## Mg4SnSe5 in No. 71
HSE06 results
atomic volume: 22.0 Å³/atom

## Zr5TiRh6 in C2/m
r2SCAN results
atomic volume: 17.5 Å³/atom

## KBrF2 in No. 166
HSE06 results
atomic volume: 24.6 Å³/atom

## Mo2IrRh in No. 123, biaxial ε∥ = +1.6%, (001) plane
PBEsol results
atomic volume: 14.7 Å³/atom

## red lead in No. 55, biaxial ε∥ = -1%, (001) plane
r2SCAN+rVV10 results
atomic volume: 16.2 Å³/atom
expt.: unstrained Pb3O4 (P42/mbc): volume 18.20 Å³/atom (293 K, diffraction)

## In2ThCl6 in No. 14
r2SCAN+rVV10 results
atomic volume: 31.8 Å³/atom

## TlIn4S5Br in No. 31
r2SCAN+rVV10 results
atomic volume: 24.4 Å³/atom

## chiolite-type Na5Fe3F14 in No. 128
r2SCAN+U results
atomic volume: 12.6 Å³/atom
expt.: Na5Fe3F14 (P21/c): volume 12.89 Å³/atom (293 K, diffraction)

## Ti3W2MoB4 in No. 38
r2SCAN results
atomic volume: 11.3 Å³/atom

## In2WO3 in No. 2, ISPIN = 1
r2SCAN results
atomic volume: 17.8 Å³/atom

## cesium chromate in No. 62
r2SCAN+D3 results
atomic volume: 20.9 Å³/atom
expt.: volume 20.71 Å³/atom (diffraction)

## zinc oxide in No. 61
r2SCAN results
atomic volume: 12.4 Å³/atom
expt.: ZnO (P63mc): volume 11.90 Å³/atom (298 K, diffraction)